| formula | symmetry | case | method | remark | result | observed |
|---|---|---|---|---|---|---|
| LiYZnTe3 | Cmc21 | - | r2SCAN+rVV10 | - | density ρ 4.98 g/cm^3; cohesive energy 3.66 eV per atom | - |
| CdZr | Pmma | - | r2SCAN meta-GGA | - | density ρ 7.85 g/cm^3; cohesive energy 3.50 eV per atom; DOS at E_F 0.719 per eV per atom | - |
| ordered Mg₀.₅Zn₀.₅S₀.₅Se₀.₅ | Pmm2 | +0.8% (010) biaxial strain | DFT (PBEsol) | - | electron band mass 0.17 m0 | - |
| lithium periodate | P2/c | - | rev-vdW-DF2 | - | E_form -0.77 eV per atom | - |
| silver phosphate | Cmc2₁ | - | DFT-LDA | - | mean atomic volume 13.2 Å^3/atom | Ag3PO4 (P-43n): volume 13.68 Å³/atom (diffraction) |
| ordered In₀.₅Ga₀.₅Te | P3m1 | - | HSE06@PBE | - | calculated E_g^dir 0.812 eV | - |
| cubic antiperovskite lithium oxychloride | - | - | r2SCAN+rVV10 | - | calculated minimum direct band gap 5.56 eV | - |
| zinc aluminum telluride | I4̄2m | - | r2SCAN meta-GGA | - | density ρ 4.84 g/cm^3; ΔE vs. competing phases 7 meV per atom; cohesive energy 3.11 eV per atom | ZnAl2Te4 (defect chalcopyrite, I-4): density 4.95 g/cm³ (structure assignment uncertain) |
| manganese dioxide | R3̄m | - | r2SCAN+rVV10 | - | density ρ 4.64 g/cm^3; ΔE vs. competing phases 89 meV per atom; cohesive energy 5.04 eV per atom | MnO2 (phase not stated): density 5026 kg/m³, or 5.026 g/cm³ (298 K), cohesive energy 1299.1 kJ/mol (298 K) |
| KCoO2 | P4/nmm | - | r2SCAN+U | - | wavenumber of the softest optical mode at Γ across the two spin configurations 102 cm^-1; zone-center phonon frequency shift due to spin-phonon coupling 10 cm^-1 | - |
| Ti3As2S6 | R-3m | (0001) surface, another cut | r2SCAN+rVV10 | - | surface formation energy 0.19 J/m² | - |
| SrBeSi | Immm | - | r2SCAN+rVV10 | - | E_form -0.26 eV per atom | - |
| Cd₂Na | P6/mmm | - | r2SCAN meta-GGA | - | electrical resistivity due to phonon scattering at 300 K in the direction of highest conductivity, calculated with r²SCAN 11.00 uOhm cm; resistivity anisotropy ρ_max/ρ_min (r2SCAN) 1.09; phonon-limited resistivity at 77 K from the Ziman formula (r2SCAN) 2.69 uOhm cm; r2SCAN relative temperature coefficient of the electron-phonon resistivity, d(ln ρ)/dT, at 300 K 0.34 % per K; Drude relaxation time at 300 K (r2SCAN) 8.5 fs; unscreened plasma frequency ω_p from the r²SCAN functional 7.02 eV | - |
| NbAs | I41md | - | PET-OMAD-S (machine-learned potential) | - | isotropic shear modulus μ (Hill approximation) 75.47 GPa; Hill-averaged Young's modulus 194.8 GPa; elastic modulus C11 242.3 GPa; elastic modulus C12 146.3 GPa; elastic modulus C13 110.3 GPa; elastic modulus C33 195.9 GPa | - |
| H₂ORb₂ | Cm | gap: HSE06, wavelength: 589, thickness: 500 | r2SCAN+rVV10 | - | calculated Kane energy parameter of the lowest vertical band-to-band transition 2.23 eV | - |
| AlCTi₃ | Pm3̄m | - | DFT (PBEsol) | - | E_form -0.64 eV per atom | - |
| Mn2FeNbO6 | R3 | - | r2SCAN+U | - | density ρ 5.27 g/cm^3 | - |
| Co2MnO6 | C2/m | - | r2SCAN meta-GGA | - | mean atomic volume 9.2 Å^3/atom | - |
| K2NaCrO4 | I-4 | - | r2SCAN+U | - | total magnetic moment per atom 0.00 μB/atom | - |
| CaCN2 | R-3m | -0.8% biaxial strain in the (0001) plane | DFT (PBEsol) | - | bulk modulus B_0 78 GPa | - |
| Ni₄Pt | R3̄m | - | DFT (PBE) | - | cell length a 2.614 Å; unit cell dimension c 30.84 Å; density ρ 11.74 g/cm^3; ⟨d_NN⟩ 2.498 Å; shortest Pt–X distance (X in the first shell) 2.614 Å; maximum distance from Pt to its first-shell neighbors 2.668 Å | - |
| Ga₂Zr | Imma | - | DFT (PBEsol) | - | density ρ 7.48 g/cm^3; DOS at E_F 0.17 per eV per atom | - |
| MnNaS₂ | I4̄2d | - | r2SCAN meta-GGA | - | energy advantage of parallel spin alignment over the best alternative arrangement -34 meV per magnetic atom | - |
| ordered Si₀.₅Sn₀.₅ | P6₃mc | +1.5% (0001) biaxial strain | DFT (PBEsol) | - | lowest optical phonon frequency at Γ (imaginary shown as negative) 46.03 cm^-1 | - |
| K₂MgO₆Te₂ | R3̄m | - | HSE06 hybrid DFT | - | calculated band gap 5.11 eV | - |
| AuLaY | Pnma | - | PBEsol, Reuss's bound at 300 K | - | Reuss lower bound on the bulk modulus at T = 300 K from GGA-PBEsol 55 GPa | - |
| 3C-silicon carbide | - | -0.5% (001) biaxial strain | PBE+D3(BJ) | - | mean high-frequency relative permittivity 6.928; polarization-averaged long-wavelength refractive index 2.632; birefringence n_∥ − n_⊥ relative to the optic axis 0.006 | unstrained SiC (3C, F-43m): electronic permittivity 6.52 (index squared extrapolated to zero photon energy, refractive index extrapolation); unstrained SiC (cubic, F-43m): refractive index 2.65 (at 589 nm); unstrained SiC (phase not stated): size of the birefringence 0.043 (single crystal, at 589 nm) |
| CeNi₅ | P6/mmm | - | r2SCAN meta-GGA | - | density ρ 8.96 g/cm^3; ΔE vs. competing phases -49 meV per atom; cohesive energy 4.84 eV per atom; DOS at E_F 0.83 per eV per atom | density 8.75 g/cm³ (CaCu5 type, X-ray density from lattice constants) |
| Ga2SeS | P63mc | +1.5% biaxial strain in the (0001) plane | PBE+D3(BJ) | - | ε_⊥ (normal to the (0001) plane) -0.801 % | - |
| La₂P₂Y | I4mm | - | r2SCAN meta-GGA | - | total magnetic moment per atom 0.00 μB/atom | - |
| phosphorus-doped ZnTe with a dopant concentration of 10^17.4 cm⁻³, annealed at 400 °C after growth at 1000 °C, an anion share of 0.43 and a hydrogen partial pressure of 10^0 bar | - | - | VASP (PBEsol with hybrid band edges) | - | log10 of the hole concentration in cm⁻³ 17.51; base-10 logarithm of the compensating charge per cubic centimeter 14.6; supersaturation expressed as a chemical potential difference -0.847 eV | - |
| GeMgN₄Si₂ | I4̄ | external pressure of 8 GPa | DFT (PBEsol) | doubtful: the gap is so narrow that the bands may be crossed or inverted | calculated E_g^dir 1.142 eV | - |